Simulation summary

Formula & Symmetry & Case & Method & Volume [Å³/atom] & experiment \\
\hline
Zr2Si & I4/mcm & -1.6% biaxial strain in the (001) plane & HSE & 18.8 & unstrained Zr2Si (I4/mcm): volume = 19.29 Å³/atom (diffraction) \\
Sc5 Si3 & P6$_{3}$/mcm, hexagonal & - & r²SCAN & 19.6 & - \\
P1 Pt1 Sm1 & P-6m2, hexagonal & - & r²SCAN & 19.8 & - \\
Fe1 I1 K2 O6 & Fm-3m, cubic & - & r²SCAN & 12.1 & - \\